First-principles data

Formula; Space group; Case; Functional; Remark; Result; measured
CeYH2I4; P-6m2; -; r²SCAN+rVV10; -; "300 K effective density of valence-band states NV 6.9e+20 cm^-3; spacing between the uppermost valence band and the next one of like spin 0.00 eV; E_VBM − E_VBM(opposite spin) 1.35 eV"; -
β-silicon nitride; -; Mg_Si-Oᵢ associate; HSE06; "Mg_Si–O_i(+1) can rearrange into a lower defect; Mg_Si–O_i(0) can rearrange into a lower defect; Mg_Si–O_i can rearrange into a lower defect"; "(+/0) charge transition level above the VBM 0.30 eV; donor ionization energy (+/0) 5.47 eV"; -
BaBeSiO₄; No. 8; -; r²SCAN; -; E_form -3.18 eV/atom; -
ThCu₂Ge₂; No. 139; -; r²SCAN; -; "bare plasma frequency ωpl 3.62 eV; root mean square (RMS) electron velocity on the Fermi surface 5.20 ×10⁵ m/s; interconnect figure of merit ρλ 21.2 ×10⁻¹⁶ Ω m²; ωp,min 3.22 eV; maximum plasma frequency 3.81 eV; ρλ product along the best axis 20.3 ×10⁻¹⁶ Ω m²"; -
CaB₂C₂; No. 140; La_Ca; HSE06; -; "(+/0) charge transition level above the VBM 0.97 eV; donor ionization energy (+/0) 0.03 eV"; -
SnPtS2Se2; Imm2; -; PBEsol; -; "transverse acoustic velocity vT in polycrystalline form 2.008 km s⁻¹; Debye temperature (elastic) 231.8 K"; -
Cs₂LiVO₄; No. 36; -; HSE06; -; "calculated Eg (direct) 5.70 eV; calculated band-gap energy (incl. SOC) 5.63 eV"; band gap = 3.7 eV (orthorhombic Cmc21, powder, UV-vis-NIR diffuse reflectance)
Ba2Ag2Au15; R-3m; -; r²SCAN; -; ρ × λ (worst axis) 28.1 ×10⁻¹⁶ Ω m²; -